Computed values

r²SCAN predicts that Ca2Rh3Be (R-3m) has a volume of 16.6 Å³/atom.
r²SCAN predicts that Ti2SnC MAX phase has a volume of 14.9 Å³/atom.
r2SCAN+rVV10 gives B3 ZnO a volume of 11.7 Å³/atom. As measured, ZnO (P63mc) has a volume of 11.90 Å³/atom (293 K, diffraction).
PBEsol gives Y2AsP (P4/mmm) a volume of 22.9 Å³/atom.
PBEsol gives Sr4SeO3 (Pm-3m) a volume of 20.9 Å³/atom.
EAM (force field) predicts that Mo3Ti (Pm-3n) has a volume of 16.4 Å³/atom.
r2SCAN+rVV10 gives perovskite RbMnF3 a volume of 14.9 Å³/atom.
HSE06 predicts that CuF3 (R-3c) has a volume of 11.4 Å³/atom.
rigid-ion Morse (force field) gives SiGeO4 (I41md) a volume of 8.9 Å³/atom.
r²SCAN predicts that LiPt2B2 (I4/mmm) has a volume of 11.7 Å³/atom.
LDA gives Ta2VN3 (P-6m2) a volume of 9.7 Å³/atom.
PBEsol gives Ca3TlCd2 (P-3m1) a volume of 27.0 Å³/atom.
PET-OMAD-S (machine-learned potential) gives HfZrTiN3 (I4mm) a volume of 10.9 Å³/atom.
PBE gives zinc-blende InP (F-43m) (+1.2% uniaxial strain along [111]) a volume of 26.6 Å³/atom. When unstrained InP (F-43m) is measured, the volume is 25.27 Å³/atom (diffraction).
r²SCAN predicts that CoMnSi2N4 (P21) has a volume of 10.4 Å³/atom.
r²SCAN predicts that ZrZnGa2 (P4/mmm) has a volume of 16.5 Å³/atom.
r2SCAN+U gives FeMo2O4 (I41/amd) a volume of 12.2 Å³/atom.
r²SCAN predicts that CsLaHg2Zn2 (P-3m1) has a volume of 31.0 Å³/atom.
r²SCAN gives FeSn2 (I4/mcm) a volume of 19.2 Å³/atom. When it is measured, the volume is 18.97 Å³/atom (diffraction).
r2SCAN+rVV10 gives rock-salt PbSe (Fm-3m) a volume of 28.8 Å³/atom. Measurements on it find a volume of 28.67 Å³/atom (298 K, diffraction).
optB86b-vdW predicts that simple cubic P has a volume of 14.7 Å³/atom. Measurements on P (Cmce) find a volume of 19.03 Å³/atom (293 K, diffraction).
r²SCAN predicts that Li3Pd3InGe5 (Pbam) has a volume of 16.3 Å³/atom.
LDA gives SrIr2 (Fd-3m) a volume of 18.2 Å³/atom.
PBEsol predicts that ScTaO4 (Cmmm) (-0.8% biaxial strain in the (001) plane) has a volume of 11.7 Å³/atom.